First-principles data

VAu5Ga2 [Pmc2_1, No. 26] | r²SCAN | density ρ: 14.34 g/cm3 | crystal binding energy relative to isolated atoms: 3.54 eV/atom | electronic density of states at the Fermi level N(E_F): 0.36 per eV per atom
w-BN [P63mc] | PET-MAD-S 1.6 (machine-learned potential) | V/N: 6 Å3/atom; vs lab value: BN (F-43m): volume = 5.91 Å³/atom (diffraction)
TaVC2 [P-6m2] | GGA-PBEsol | V/N: 10 Å3/atom
Y2NiSi2 [Cmcm, No. 63] | r²SCAN | density ρ: 4.93 g/cm3 | crystal binding energy relative to isolated atoms: 5.27 eV/atom | electronic density of states at the Fermi level N(E_F): 0.81 per eV per atom
HfGeSi2O8 [I-4m2, No. 119] | r2SCAN0 | calculated smallest direct gap: 3.982 eV
CsCuZn2Te3 [P4_2/mmc, No. 131] | r2SCAN+rVV10 | magnetic moment: 0.0 Bohr magnetons per atom
RbSeO2F [Cm, No. 8] | r²SCAN | V/N: 18 Å3/atom
NaBiCu2O4 [P4/mmm, No. 123] | r2SCAN+rVV10 | V/N: 12 Å3/atom
Ti2MoB2 [P4/mbm] | r²SCAN | magnetic moment: 0.0 Bohr magnetons per atom
Rb2K2In2O3 [P-1, No. 2] | HSE | calculated E_g^dir: 1.34 eV
NbRh3 [Pm-3m, No. 221] | r²SCAN | ΔH_f: -0.6 eV/atom
Ti4GaAs [I422, No. 97] | r²SCAN | density ρ: 5.77 g/cm3 | energy relative to competing phases: 57 meV per atom | crystal binding energy relative to isolated atoms: 4.72 eV/atom | electronic density of states at the Fermi level N(E_F): 0.44 per eV per atom
B2 YZn | GGA-PBEsol (remark: without LO-TO splitting) | maximum zone-center phonon frequency (no LO-TO splitting): 145 1/cm
Ca center in a 400 nm layer of Ga19In17N36 doped at 1·10¹⁷ cm⁻³ | VASP (PBE+U) | defect level above the VBM: 0.4879 eV | photovoltaic conversion efficiency: 17.4 %
Ag3Cu3Bi2 [Pmm2, No. 25], (001)-plane biaxial strain: -1.5% | vdW-DF-cx | calculated bandgap: 0.0 eV
Cr2GaC MAX phase [P63/mmc], (10-10) surface, 12.3 Å film | GGA-PBEsol (remark: doubtful: differences from other cells or methods may come from unequal k-meshes, smearings or other settings) | largest single-site spin moment (m_max): 1.877 μB
KTaN2 [Pna2_1, No. 33], temperature: 300, bands: hse06, carriers: holes, doping: 19 | strained cells' stresses (r2SCAN) | P-wave modulus M as provided to AMSET: 100 GPa
2H-SiC [P63mc], +0.5% biaxial strain in the (10-10) plane | GGA-PBEsol | V/N: 10 Å3/atom; vs lab value: unstrained SiC (P63mc): volume = 10.34 Å³/atom (diffraction)
wurtzite MgTe [P63mc] | HSE06@PBE | calculated bandgap: 3.3 eV; vs lab value: band gap = 3.49 eV (β, wurtzite, direct)
LaY3I2O12Cl2 [P2_12_12, No. 18] | r²SCAN | V/N: 15 Å3/atom
BaSrCoWO6 [F-43m] | r2SCAN+U | ΔH_f: -2.6 eV/atom
SrSc2S4 [Pnma, No. 62], temperature: 300, mass of: Sr, mass: 40.0 | Boltzmann equation in r2SCAN, with Sr's mass set to 40 | directionally averaged κ_L at 300 K from the r2SCAN phonon BTE with one element's mass altered: 4.88 W/(m K) | maximum directional κ_L at 300 K from the r2SCAN phonon Boltzmann transport equation with one element's mass modified: 7.75 W/(m K) | minimum over directions of the lattice thermal conductivity κ_l at 300 K from r2SCAN Boltzmann transport with mass substitution on one element: 3.27 W/(m K) | ratio of maximum to minimum directional lattice thermal conductivity at 300 K from the Boltzmann transport equation with r2SCAN and an altered atomic mass for one element: 2.37 | direction-averaged κ_L at 300 K without isotope scattering (r2SCAN phonon BTE, modified atomic mass for one element): 4.92 W/(m K) | mean relative phonon linewidth at 300 K (BTE, r2SCAN, one element's mass changed): 1.1 %
Ba2Ir [Fm-3m, No. 225] | GGA-PBE | V/N: 35 Å3/atom
GaAlP2 [P-4m2, No. 115] | PBE+D3 (remark: without LO-TO splitting) | maximum zone-center phonon frequency (no LO-TO splitting): 433 1/cm
Ga2PAs [P3m1, No. 156], (11-20)-oriented surface, 5.9 Å slab | HSE06@PBE | calculated smallest direct gap: 2.080 eV; vs lab value: GaP0.5As0.5 (alloy, F-43m): smallest direct gap = 2.04 eV (polycrystal, 1e+17 carriers per cm³, 300 K, electroreflectance)
ReRuSiP [P2_1, No. 4] | r²SCAN | incompressibility: 207 GPa
ScGe2SbS5 [P3m1, No. 156], 2D slab, 1-layer-thick film | rVV10 | cleavage energy: 0.4 J m⁻²
CuPSe4 [C2/c, No. 15], gap: HSE06, wavelength: 589, thickness: 500 | r²SCAN | calculated Kane energy E_P of the lowest direct interband transition: 0.01 eV
YSc4N5 [I4/m, No. 87] | MACE-MPA-0 (machine-learned potential) | V/N: 12 Å3/atom
YBiTe3 [R3m] | optB86b-vdW | magnetic moment: 0.0 Bohr magnetons per atom
Tl2TiF6 [P-3m1, No. 164] | r2SCAN+rVV10 | ΔH_f: -3.0 eV/atom
CrSI [P4_2/mmc, No. 131] | r2SCAN+rVV10 | calculated E_g^dir: 0.35 eV